When RhThSi3 (space group I4mm) is calculated with PBEsol + SOC, the phonon-limited resistivity at 300 K is 28.0 μΩ cm.

When Ti2CaO5 (space group C2) is calculated with r²SCAN, the electrons per atom (filled shells, Ti 3d) is 2.0, the band centre from the valence band top (filled shells, Ti 3d) is -3.49 eV, the electrons per atom (filled shells, O 2p) is 5.0 and the band centre from the valence band top (filled shells, O 2p) is -2.62 eV.

When In3Ru2Y2 (space group C2/m) is calculated with r²SCAN, the formation energy is -0.43 eV per atom.

We ran r2SCAN+rVV10 on Al on the O site in FeLa2LiO6 (space group R-3) (1 in 24) (remark: not the ground state) and found that its net spin moment of the cell is 17 μB and its largest spin moment on one atom is 3.929 μB.

We ran GGA-PBEsol on RuGd3O7 (space group Cmcm) (-2.25% biaxial strain in the (010) plane) and found that its lattice constant a is 10.33 Å, its lattice constant b is 7.403 Å, its lattice constant c is 7.211 Å, its density is 8.246 g/cm³, its mean distance to the nearest neighbour is 2.071 Å and its shortest distance from O to its first shell of neighbours is 1.925 Å. Experimentally, RuGd3O7 (Cmcm) has a = 10.643, b = 7.345, c = 7.38 Å (diffraction, on the paper's own axes).

When Zn8Sc3Y (space group P3m1) is calculated with r²SCAN, the permittivity at 633 nm (ε1) is -5.7 and the permittivity at 633 nm (ε2) is 14.

We ran HSE06 + SOC on electrons in BiSbTe3 (space group P2/m) and found that its Seebeck coefficient at 900 K (doping 1e+20 per cm³) is -99 μV/K.

We ran EAM (force field) on TaW5 (space group P4/mmm) (-1% biaxial strain in the (001) plane) and found that its volume is 16.0 Å³ per atom.

When F-43m GaSb(100) deposited on F-43m InP(100), coincidence cell 2 is calculated with HSE (remark: this method missed its lab check), the conduction offset (film less substrate) is 0.32 eV.

When amorphous Fe68B27Ga5 is calculated with r²SCAN (remark: a learned potential made the glass; this method failed its lab check), the vibrational thermal conductivity at 300 K is 0.82 W/(m K).

We ran r2SCAN with HSE06 band edges on H at an interstitial site in Ti4Bi2O11 (space group C2/c) (in the growth that favours it most) and found that its formation energy with Fermi level in mid gap is 0.11 eV.

When ordered ZnSe0.5Te0.5 (space group R-3m) (on the lattice of Sn2SeTe) is calculated with HSE, the calculated band gap is 0.00 eV. In experiments on unstrained ZnSe0.5Te0.5 (alloy, F-43m), the band gap is 2.12 eV.

When ZnMg2N2 (space group C2/m) is calculated with r²SCAN, the energy above hull is 67 meV/atom, the cohesive energy is 3.50 eV/atom and the density is 3.56 g/cm³.

When SnMgAg2Te4 (space group I-42m) is calculated with r2SCAN+rVV10 and r2SCAN, the elastic constant (C11) is 52.0 GPa, the elastic constant (C12) is 39.0 GPa, the elastic constant (C13) is 37.8 GPa, the elastic constant (C33) is 53.7 GPa, the elastic constant (C44) is 17.0 GPa and the elastic constant (C66) is 18.0 GPa.

We ran r2SCAN+rVV10 on V4MgO10 (space group P-1) and found that its largest spin moment on one atom is 0.776 μB.

When AlZn2AuY (space group Imm2) is calculated with r²SCAN, the field gradient Vzz (Y) is 5.29 ×10²¹ V/m², the field gradient's asymmetry (Y) is 0.06, the field gradient Vzz (Al) is -0.99 ×10²¹ V/m², the field gradient's asymmetry (Al) is 0.51, the quadrupole coupling size (Al) is 3.52 MHz and the highest NQR line (Al) is 1.01 MHz.

We ran r²SCAN on a W3Nb gate electrode on a-HfO2 (remark: a learned potential made the glass; this method failed a lab check: effective work function on HfO₂) and found that its effective work function is 3.776 eV.

We ran r2SCAN+rVV10 on Bi2In3La (space group C2/c) and found that its mean Bader charge (La) is 1.35 e, its mean Bader charge (In) is -0.07 e and its mean Bader charge (Bi) is -0.57 e.

When Cu3LuBa2O6 (space group P4/mmm) is calculated with r2SCAN+U, the field gradient Vzz (Ba) is 14.4 ×10²¹ V/m², the field gradient's asymmetry (Ba) is 0.00, the quadrupole coupling size (Ba) is 82.0 MHz, the highest NQR line (Ba) is 41.0 MHz, the field gradient Vzz (Lu) is -1.96 ×10²¹ V/m² and the field gradient's asymmetry (Lu) is 0.00.

When C32H28Cl4CuN6O2 (space group P-1) is calculated with r2SCAN+rVV10, the effective density of valence states at 300 K is 3.1e+20 per cm³, the distance to the next valence band of its spin is 0.18 eV and the distance to the valence top of the other spin is 0.22 eV.

When USrTlCl6 (space group P-31c) is calculated with HSE, the sizes of the largest moments within atomic spheres (U) is 2.72 μB.

When RuCaN3 (space group P2/m) is calculated with r²SCAN, the resistivity times mean free path along worst axis is 35.9 ×10⁻¹⁶ Ω m².

When AlW2B2 (space group P4/mbm) is calculated with r²SCAN, the interband ε2 (0.5 eV) is 11, the interband ε2 (0.75 eV) is 8.4, the interband ε2 (1 eV) is 9.0, the interband ε2 (1.25 eV) is 9.6, the interband ε2 (1.5 eV) is 9.5 and the interband ε2 (2 eV) is 12.

We ran r²SCAN on RbRuHF6 (space group P1) and found that its distance to the next valence band of its spin is 0.67 eV.